Calculated properties

KPb2SbTe4 [P63/mmc]; r2SCAN+rVV10; formation energy from the elements: -0.5 eV/atom
BiSbTe3 [R3m], sheet, 3L; PET-MAD-S 1.6+D3(BJ) (machine-learned potential); energy of cleavage: 0.4 J m⁻²
face-centered cubic gold; PBE; cell volume per atom: 18 Å³/atom [experiment: volume = 16.88 Å³/atom (293 K, diffraction)]
RuIr2NiAl4 [R-3m], Fe replacing Al (FeAl) (next to 4 Ir, 1 Ni and 3 Ru), Fe doping level: 3.57%; PBEsol (remark: doubtful); density of states within about 0.4 eV of the Fermi energy: 0.401 states/eV per atom; spin polarization ratio near the Fermi energy: -6.07 %
Ta2Os5IrB [P4/nmm]; PBE; formation energy from the elements: -0.3 eV/atom
ordered Ga0.5Al0.5Sb [Cm], neutral native Sb interstitial (Sb_i), 36-atom supercell; PBE; calculated max. energy gap near E_F: 0.253 eV; calculated E_gap (HOMO-LUMO): 0.000 eV
Na3AgBr4 [Pm-3m]; PET-OMAD-S (machine-learned potential); cell volume per atom: 25 Å³/atom
Mo4Se5S3 [Cm], sheet, 2 layers; r2SCAN+D3(BJ); energy of cleavage: 0.4 J m⁻²
ThPtSi [P63/mmc]; r²SCAN; net magnetic moment μ: 0.0 μ_B/atom
33R-silicon carbide, uniaxial strain ∥ [1-100]: -0.5%; Tersoff (force field); cell volume per atom: 10 Å³/atom [experiment: unstrained SiC (P3m1): volume = 10.34 Å³/atom (diffraction)]
B2 LuAu [Pm-3m], ε_biax = +3% in the (001) plane; r²SCAN; phonon resistivity ρ_ph perpendicular to c at T = 300 K: 20.30 uOhm cm; phonon-induced electrical resistivity in the c direction at 300 K: 20.98 uOhm cm; λ_e-ph: 0.543; conduction-electron mean free path at 300 K: 5.698 nm
MgPdAl [Pnma], wavelength: 633, thickness: 10; PBE; chroma: 17; solar absorption efficiency of a flat surface: 27 %; luminous transmittance in daylight (10 nm film): 38 %; energy width of the hyperbolic regime: 0.00 eV; absolute reflectance anisotropy between polarizations at 633 nm: 4 points
Sr2MnGaO5 [P4/nmm], double counting: following, kelvin: 600; PBEsol+DMFT at 600 K; spectral weight on magnetic ions normalised to the total at the poorer edge of the DMFT energy gap, assigned 0 if there is no gap or a broad band sets it: 58 %; average long-lived magnetic moment of the Mn atoms from DMFT: 3.9 μ_B
Cs4Si5 [Cm], NSP calculation; r²SCAN; crystallographic density D_x: 2.94 g cm⁻³; cohesive energy per atom: 2.97 eV/atom
η-AuSn4 [Ccce]; PBE; crystallographic density D_x: 8.47 g cm⁻³; formation energy ΔE_cp relative to the most competing phases: 1 meV/atom; cohesive energy per atom: 3.22 eV/atom; density of states at the Fermi level: 0.49 per eV per atom [experiment: AuSn4 (η, PtSn4 type, Aea2): density = 9.2 g/cm³]
Zr2Cu [I4/mmm]; rev-vdW-DF2; calculated energy band gap: 0.0 eV [experiment: band gap = 0 eV (a metal, no gap)]